Simulation summary

[DFT-r2SCAN] NaCu2O3 (Pmmn): volumetric mass density = 4.60 g/cm3, cohesive energy (E_coh) = 3.86 eV atom⁻¹, electronic density of states at the Fermi level N(EF) = 0.278 per eV per atom
[DFT-r2SCAN] MgZnTi2O6 (R3, No. 146): volumetric mass density = 4.57 g/cm3, ΔE vs. competing phases = 29 meV per atom, cohesive energy (E_coh) = 5.88 eV atom⁻¹
[r2SCAN+U] BaSrFe2O6 (P4/mmm, No. 123): volumetric mass density = 6.03 g/cm3, electronic density of states at the Fermi level N(EF) = 0.136 per eV per atom
[r2SCAN+rVV10] Sr2ZnSb2 (Pmma): volumetric mass density = 5.09 g/cm3, ΔE vs. competing phases = 40 meV per atom, cohesive energy (E_coh) = 3.21 eV atom⁻¹, electronic density of states at the Fermi level N(EF) = 0.10 per eV per atom
[DFT-r2SCAN] KSrBiO3 (P-3, No. 147): volumetric mass density = 5.50 g/cm3, ΔE vs. competing phases = -7 meV per atom, cohesive energy (E_coh) = 4.24 eV atom⁻¹
[r2SCAN+U] Ba2Fe2O5 (Pmma, No. 51): volumetric mass density = 5.83 g/cm3
[DFT-PBEsol] LiRuIn2 (Fm-3m, No. 225): volumetric mass density = 8.447 g/cm3, average distance from each atom to its closest neighbor = 2.783 Å, unit-cell edge length a = 6.427 Å, average nearest-neighbor distance at the 8-coordinate Ru site = 2.783 Å [experiment: a = 6.439 Å (diffraction)]
[DFT-r2SCAN] MgGe3O6 (R-3, No. 148): volumetric mass density = 4.72 g/cm3, ΔE vs. competing phases = 53 meV per atom, cohesive energy (E_coh) = 4.98 eV atom⁻¹
[DFT-r2SCAN] RbAl2TaO6 (R-3, No. 148): volumetric mass density = 4.61 g/cm3, ΔE vs. competing phases = 111 meV per atom, cohesive energy (E_coh) = 6.26 eV atom⁻¹
[DFT-r2SCAN] Eu2NH2 (P-3m1, No. 164): volumetric mass density = 7.14 g/cm3, ΔE vs. competing phases = 21 meV per atom, cohesive energy (E_coh) = 3.61 eV atom⁻¹, electronic density of states at the Fermi level N(EF) = 1.24 per eV per atom
[r2SCAN+U+rVV10] VTcBr6 (P-31m, No. 162): volumetric mass density = 4.46 g/cm3
[DFT-PBEsol] RhCuAg2 (P4/mmm): volumetric mass density = 10.93 g/cm3, average distance from each atom to its closest neighbor = 2.695 Å, unit-cell edge length a = 2.717 Å, c-axis length = 7.867 Å, average nearest-neighbor distance at the 8-coordinate Ag site = 2.702 Å